We ran PBEsol on Tl2PtCl6 (space group Fm-3m) and found that its mean atomic volume is 25.3 Å3/atom. In the lab, Tl2PtCl6 (Fm-3m) shows a volume of 25.79 Å³/atom (diffraction). We ran r2SCAN on a chemically disordered alloy of Zn(Al$_{x}$Ga$_{1-x}$)$_{2}$O$_{4}$ (x = 0.875) (space group Fd$\bar{3}$m, no. 227) and found that its mean atomic volume is 9.5 Å3/atom. We ran r2SCAN on Co$_{2}$PdSn$_{4}$ (space group R$\bar{3}$m, no. 166) and found that its mean atomic volume is 18.8 Å3/atom. We ran r2SCAN on RuP$_{3}$ (space group P$\bar{1}$, no. 2) and found that its mean atomic volume is 15.3 Å3/atom. When MnSO$_{4}$ (space group Pmn2$_{1}$, no. 31) is calculated with r2SCAN+U, the mean atomic volume is 11.6 Å3/atom. In experiments on MnSO4 (Cmcm), the volume is 12.09 Å³/atom (diffraction). When CaFeIn$_{5}$ (space group P4/mmm, no. 123) is calculated with r2SCAN, the mean atomic volume is 23.5 Å3/atom. We ran PET-MAD-S 1.6 (machine-learned potential) on La$_{4}$S$_{2}$TeSeH$_{4}$ (space group C2/m, no. 12) (+2.4% (001) biaxial strain) and found that its mean atomic volume is 20.5 Å3/atom. We ran r2SCAN+rVV10 on HgZn$_{4}$TeSe$_{4}$ (space group Imm2, no. 44) and found that its mean atomic volume is 24.6 Å3/atom. When Al$_{4}$NP$_{2}$Sb (space group Amm2, no. 38) is calculated with r2SCAN, the mean atomic volume is 19.4 Å3/atom. We ran PBEsol on NiSiP2 (space group P-4m2) (-0.5% biaxial strain in the (001) plane) and found that its mean atomic volume is 16.4 Å3/atom. We ran rev-vdW-DF2 on VSn$_{3}$S$_{2}$Se$_{6}$ (space group P3m1, no. 156) and found that its mean atomic volume is 23.9 Å3/atom. When KSiBO4 (space group P31c) is calculated with r2SCAN, the mean atomic volume is 11.6 Å3/atom.